DFT results

Task: estimate the PBEsol result for La3Si2Zn4 (space group P-62m, #189).
Answer: elastic constant C33 133.5 GPa, elastic constant C44 61.10 GPa and Poisson's ratio (Hill average) 0.321

In experiments on unstrained SrZnF4 (I41/a), the refractive index is 1.455 (at 589 nm, mean index of uniaxial crystal).
Q: What does HSE06+BSE give for SrZnF4 (space group I41/a) (+1% biaxial strain in the (100) plane)?
A: The binding energy of the lowest direct exciton is 1.664 eV, the energy of the lowest bright exciton is 5.903 eV, the onset of strong absorption (10 per μm) is 5.765 eV, the reflectance at 589 nm is 4.212 % and the refractive index at 589 nm is 1.516.

Task: estimate the r2SCAN result for Ir6NiV (space group Fmmm, #69).
Answer: formation energy -0.2 eV/atom

Q: What does r²SCAN+rVV10 give for BaSe6Zr3 (space group P2_1/m, #11)?
A: The states at the Fermi level is 0.30 per eV per atom.

Task: estimate the HSE06, as a correction to r²SCAN+rVV10 result for a (100)-oriented surface of AsKMg (space group P4/nmm, #129) (remark: about 0.4 eV less on a face of like energy).
Answer: surface ionisation energy by HSE06 3.95 eV and surface electron affinity by HSE06 1.66 eV

Q: What does rVV10 give for NbSe4Zr (space group P2/m, #10)?
A: The volume is 24 Å³/atom.

Q: What does r2SCAN give for MoN4Nb3 (space group P-6m2, #187)?
A: The shear modulus is 220 GPa and the Young's modulus is 543 GPa.

Q: What does LAK give for Cu3Ta (space group P6_3/mmc, #194)?
A: The formation energy is 0.2 eV/atom.

Q: What does GAM give for Cs3F6Rh (space group R-3, #148)?
A: The volume is 22 Å³/atom.

Task: estimate the PBEsol result for Ge2S6SiSnTe2 (space group P1, #1).
Answer: density 3.800 g/cm³, mean distance to the nearest neighbour 2.274 Å, lattice constant a 5.676 Å, lattice constant b 5.985 Å, lattice constant c 9.539 Å and mean distance from Te to its 2 nearest neighbours 2.593 Å

Q: What does SevenNet-l3i5+D3(BJ) (machine-learned potential) give for TiSn3S8 (space group P3m1)?
A: The formation energy is -0.7 eV/atom.

Experiment gives BiSCl (Pnma) a density of 6.04 g/cm³ (298 K, X-ray) and a formation enthalpy of -207.5 kJ/mol (powder, 298 K, decomposition pressure measurements).
Q: What does r²SCAN+rVV10 give for bismuth sulfochloride (space group Pnma, #62)?
A: The energy above hull is 8 meV/atom, the cohesive energy is 3.13 eV/atom, the density is 5.71 g/cm³ and the formation energy with spin-orbit coupling is -0.707 eV/atom.

Q: What does OFR2 give for AuW2 (space group I4/mmm, #139) (remark: doubtful: it includes the strain energy of another functional's geometry)?
A: The formation energy is 0.4 eV/atom.

Task: estimate the r²SCAN+rVV10 result for the Pm-3m TlBr(100)/I-4 Cu2ZnSnS4(001) interface, coincidence cell 2.
Answer: work of separation 0.494 J/m², shortest distance across 2.39 Å and interface dipole -1.36 eV

Q: What does r2SCAN give for Fe5Ga3Ge2 (space group Cmcm, #63)?
A: The formation energy is -0.1 eV/atom.

Q: What does r²SCAN+rVV10 give for C16H22N2 (space group P-1)?
A: The bulk modulus is 13 GPa.

Task: estimate the r²SCAN+U result for CaLa2CoO6 (space group P-1).
Answer: gap slope with pressure -10.0 meV/GPa, calculated gap slope with log volume 1.40 eV, calculated least direct gap slope with log volume 1.48 eV, log moment slope with log volume 1.48 and hydrostatic bulk modulus 140 GPa

Task: estimate the r2SCAN result for In2ZrF6 (space group P-3m1).
Answer: mean electron effective mass 0.69 m_e

Task: estimate the HSE06 result for Er2PbS4 (space group Pnma, #62).
Answer: electronic permittivity 6.76, refractive index 2.60, birefringence 0.030, reflectance below the gap 0.198 and electronic polarisability 26.5 Å³ per formula unit

Measurements on unstrained ZnSe (cubic (Td)) find a band gap of 2.82 eV (single crystal, direct).
Task: estimate the r2SCAN result for ZnSe (space group P42/mnm) (-1.5% biaxial strain in the (100) plane).
Answer: calculated band gap 2.0 eV

Q: What does HISS give for a (111)-oriented surface of Mg8SiSn3 (space group Pm-3m, #221) (3.8 Å film)?
A: The calculated band gap is 1.0 eV.

Task: estimate the r2SCAN result for Ba3SrMg2Si4O14 (space group Cm).
Answer: formation energy -3.2 eV/atom

Task: estimate the r2SCAN result for Ba2Pd3Ag (space group R-3m).
Answer: states at the Fermi level per eV per atom of its element (Ba 5d) 0.64, states at the Fermi level per eV per atom of its element (Pd 4d) 0.20 and states at the Fermi level per eV per atom of its element (Ag 4d) 0.059

Q: What does r²SCAN+rVV10 give for AlGaTe2 (space group Pnma, #62)?
A: The volume is 29 Å³/atom.

Q: What does r2SCAN give for Sc4CoRh3 (space group P4/mmm)?
A: The magnetisation is 0.035 T and the spin polarisation at Fermi level is 28 %.

Task: estimate the r²SCAN+U result for NiNpO6Y (space group P-31c, #163).
Answer: Neel temperature 5.0 K, mean field temperature 6.4 K, Curie Weiss temperature 2.8 K, magnon bandwidth 2.3 meV, fastest magnon speed 0.47 km/s and slowest magnon speed 0.35 km/s

Q: What does r²SCAN+rVV10 give for amorphous 52.5SiO2-25Al2O3-22.5ZrO2 (mol%) (remark: a learned potential made the glass)?
A: The density is 3.044 g/cm³, the Young's modulus is 94.631 GPa, the mean coordination of the cations is 4.493, the mean bond length is 1.806 Å and the formation energy is -3.151 eV/atom.

Task: estimate the r²SCAN+rVV10 and r²SCAN result for Ca2TeSe (space group R-3m).
Answer: electron Frohlich coupling 1.23, electron polaron binding 38 meV, electron polaron mass 0.48 m_e, hole Frohlich coupling 1.36, hole polaron binding 42 meV and hole polaron mass 0.72 m_e

Task: estimate the HSE06 result for the point defect Pt_i in amorphous La18.18Si18.18O63.64 (remark: this method missed its lab check; a learned potential made the glass).
Answer: standard deviation over sites of the vertical level above valence band (charge +3 to +2) 0.39 eV, standard deviation over sites of the vertical level above valence band (charge +2 to +1) 0.28 eV, standard deviation over sites of the vertical level above valence band (charge +1 to +2) 0.32 eV, standard deviation over sites of the vertical level above valence band (charge +1 to 0) 0.27 eV and standard deviation over sites of the vertical level above valence band (charge 0 to +1) 0.22 eV

Task: estimate the r²SCAN+U result for AuFeO4 (space group I4_1md, #109).
Answer: distance to the next valence band of its spin 0.09 eV

Task: estimate the r²SCAN+U result for a (10-1)-oriented surface of Fe2O5Rb4 (space group C2/c, #15) (top layer Rb, then a half layer of O and Rb2Fe2O3).
Answer: calculated gap at face 2.05 eV

Task: estimate the r2SCAN result for Pd5Sc6 (space group Cmmm, #65).
Answer: states at the Fermi level 0.57 per eV per atom